Task: estimate the r2SCAN result for tetragonal Co$_2$Ge$_2$Sm in I4/mmm.
Answer: energy above the convex hull 0.0 meV atom⁻¹, DOS at E$_F$ 0.52 per eV per atom, unrenormalized Sommerfeld coefficient γ$_0$ 6.15 mJ/(mol K²), crystallographic density D$_x$ 8.44 g/cm³ and total magnetic moment without the 4f contribution 0.00 μB per formula unit

Task: estimate the ab initio molecular dynamics (r2SCAN, at a learned potential's melting point) result for tetragonal MoNZr in P4/nmm (temperature: melting, phases: both).
Answer: latent heat of fusion (AIMD) 205.8 kJ/mol, volume change on melting from ab initio molecular dynamics 14.1 %, AIMD liquid density at the calculated melting point 6.66 g/cm³, electronic DOS at E$_F$ of the melt from ab initio molecular dynamics at the calculated melting temperature 0.69 per eV and atom and V$_{solid}$ at the calculated melting point T$_m$ (ab initio MD) 14.67 Å³/atom

Task: estimate the r2SCAN+rVV10 result for monoclinic As$_4$HfScSr$_2$ in P2/m.
Answer: energy above the convex hull 56 meV atom⁻¹, cohesive energy 4.72 eV per atom, DOS at E$_F$ 0.31 per eV per atom, unrenormalized Sommerfeld coefficient γ$_0$ 5.84 mJ/(mol K²), crystallographic density D$_x$ 5.87 g/cm³ and SOC-corrected formation energy -1.343 eV per atom

Task: estimate the r2SCAN, harmonic result for cubic P$_6$Si$_7$Zn$_3$ in I$\bar{4}$3m.
Answer: upper-to-lower edge frequency ratio of the lowest phonon band gap (r2SCAN, 1 if no gap) 1.02, zero-point energy (r2SCAN) 55.7 meV atom⁻¹ and r2SCAN vibrational entropy at 298 K 349 J/(mol K)

Task: estimate the r2SCAN result for cubic Al$_4$BaLa in F$\bar{4}$3m.
Answer: energy above the convex hull 56 meV atom⁻¹, cohesive energy 3.75 eV per atom, DOS at E$_F$ 0.45 per eV per atom, unrenormalized Sommerfeld coefficient γ$_0$ 6.42 mJ/(mol K²) and crystallographic density D$_x$ 4.48 g/cm³

Task: estimate the r2SCAN+rVV10 result for super-Cmcm InSb.
Answer: C$_V$ at 50 K 30.6 J/(mol K), C$_V$ at 100 K 43.2 J/(mol K), C$_V$ at 200 K 48.0 J/(mol K), C$_V$ at 298 K 49.0 J/(mol K), C$_V$ at 600 K 49.6 J/(mol K) and C$_V$ at 1000 K 49.8 J/(mol K)
As measured, InSb (F-43m) has a heat capacity of 49.6 J/(mol K) (300 K, listed as cv).

Task: estimate the a learned potential, harmonic, at constant volume, without any electrons' part, on a structure that the potential relaxed and DFT didn't result for BaAgTeF in P4/nmm.
Answer: harmonic heat capacity at 298 K by a learned potential 96.0 J/(mol K)

Q: What does PBEsol+DMFT give for orthorhombic Co$_2$N in Pnnm (applied [001]–[100] shear of +1.8%)?
A: The electronic specific-heat coefficient γ is 14.085 mJ/(mol K²).

Q: What does harmonic phonons (r2SCAN+rVV10, with PBEsol+U's Born charges) give for orthorhombic BaMn$_2$OTe$_2$ in Imm2?
A: The upper-to-lower edge frequency ratio of the lowest phonon band gap (r2SCAN, 1 if no gap) is 1.17, the zero-point energy (r2SCAN) is 30.8 meV atom⁻¹, the r2SCAN vibrational entropy at 298 K is 226.8 J/(mol K) and the r2SCAN harmonic phonon heat capacity at 298 K is 138.6 J/(mol K).

Task: estimate the r2SCAN result for monoclinic Ce$_2$CoMnO$_2$Sb$_2$ in Pm.
Answer: energy above the convex hull 46 meV atom⁻¹, cohesive energy 5.19 eV per atom, DOS at E$_F$ 0.44 per eV per atom, unrenormalized Sommerfeld coefficient γ$_0$ 8.24 mJ/(mol K²), crystallographic density D$_x$ 6.99 g/cm³ and SOC-corrected formation energy -1.861 eV per atom

Q: What does r2SCAN give for orthorhombic Fe$_2$Mn in Cmcm?
A: The energy above the convex hull is 161 meV atom⁻¹, the cohesive energy is 4.03 eV per atom, the DOS at E$_F$ is 0.61 per eV per atom, the unrenormalized Sommerfeld coefficient γ$_0$ is 4.29 mJ/(mol K²) and the crystallographic density D$_x$ is 7.05 g/cm³.

Task: estimate the r2SCAN result for cubic PdTe in Fm$\bar{3}$m.
Answer: energy above the convex hull 87 meV atom⁻¹, cohesive energy 3.47 eV per atom, DOS at E$_F$ 0.56 per eV per atom, unrenormalized Sommerfeld coefficient γ$_0$ 2.64 mJ/(mol K²), crystallographic density D$_x$ 9.00 g/cm³ and SOC-corrected formation energy -0.277 eV per atom
As measured, PdTe (P63/mmc) has a cohesive energy of 3.24 eV per atom (heats of formation), a Sommerfeld coefficient of 6.3 mJ/(mol K²) (below 10 K, from the heat capacity, on a polycrystal) and a formation enthalpy of -39 kJ/mol (298 K). As measured, PdTe (kotulskite, nickeline type, P63/mmc) has a density of 9.18 g/cm³.

Q: What does r2SCAN give for monoclinic FMoO$_4$Sm in P2$_1$/c?
A: The C$_V$ at 50 K is 28.0 J/(mol K), the C$_V$ at 100 K is 67.2 J/(mol K), the C$_V$ at 200 K is 112.0 J/(mol K), the C$_V$ at 298 K is 134.4 J/(mol K), the C$_V$ at 600 K is 160.3 J/(mol K) and the C$_V$ at 1000 K is 168.7 J/(mol K).

Task: estimate the r2SCAN result for Zr2Ta2Rh in I4/mmm.
Answer: energy above the convex hull 26 meV atom⁻¹, cohesive energy 6.88 eV per atom, DOS at E$_F$ 0.97 per eV per atom, unrenormalized Sommerfeld coefficient γ$_0$ 11.50 mJ/(mol K²), crystallographic density D$_x$ 11.5 g/cm³ and SOC-corrected formation energy -0.332 eV per atom

Task: estimate the r2SCAN result for rhombohedral As$_3$Sn in R$\bar{3}$m.
Answer: energy above the convex hull 0.0 meV atom⁻¹, cohesive energy 3.01 eV per atom, DOS at E$_F$ 0.22 per eV per atom, unrenormalized Sommerfeld coefficient γ$_0$ 2.08 mJ/(mol K²), crystallographic density D$_x$ 5.84 g/cm³ and SOC-corrected formation energy -0.038 eV per atom

Q: What does PBEsol+DMFT give for hexagonal AlMn$_3$ in P6$_3$/mmc (remark: not the ground state)?
A: The electronic specific-heat coefficient γ is 63.96 mJ/(mol K²).

Task: estimate the PBEsol+DMFT result for orthorhombic Co$_5$Mn$_3$ in Pmm2 ((001)-plane biaxial strain: +4.5%).
Answer: electronic specific-heat coefficient γ 62.320 mJ/(mol K²)

Task: estimate the r2SCAN result for hexagonal FeGa$_2$Ti$_6$ in P$\bar{6}$2m.
Answer: energy above the convex hull 44 meV atom⁻¹, cohesive energy 4.59 eV per atom, DOS at E$_F$ 0.96 per eV per atom, unrenormalized Sommerfeld coefficient γ$_0$ 20.43 mJ/(mol K²) and crystallographic density D$_x$ 5.62 g/cm³

Task: estimate the r2SCAN result for TiNbMn2 in Fm-3m.
Answer: cohesive energy 4.46 eV per atom, DOS at E$_F$ 0.48 per eV per atom, unrenormalized Sommerfeld coefficient γ$_0$ 4.52 mJ/(mol K²) and crystallographic density D$_x$ 7.60 g/cm³

Task: estimate the r2SCAN result for orthorhombic Al$_6$Ni$_6$Y in Immm.
Answer: energy above the convex hull 67 meV atom⁻¹, cohesive energy 4.72 eV per atom, DOS at E$_F$ 0.57 per eV per atom, unrenormalized Sommerfeld coefficient γ$_0$ 17.6 mJ/(mol K²) and crystallographic density D$_x$ 5.77 g/cm³

Q: What does PBEsol+DMFT give for hexagonal Co$_4$CuPd in P$\bar{6}$?
A: The electronic specific-heat coefficient γ is 166.02 mJ/(mol K²).

Task: estimate the PBEsol+DMFT result for Co2Si in Pnma.
Answer: electronic specific-heat coefficient γ 13.311 mJ/(mol K²)

Q: What does PBEsol+DMFT give for cubic IrMo$_3$ in Pm$\bar{3}$n?
A: The electronic specific-heat coefficient γ is 12.804 mJ/(mol K²).

Task: estimate the r2SCAN+rVV10 result for orthorhombic SnSrTe$_3$ in Pnma.
Answer: energy above the convex hull 38 meV atom⁻¹, cohesive energy 3.48 eV per atom, DOS at E$_F$ 0.28 per eV per atom, unrenormalized Sommerfeld coefficient γ$_0$ 3.30 mJ/(mol K²), crystallographic density D$_x$ 6.06 g/cm³ and SOC-corrected formation energy -0.893 eV per atom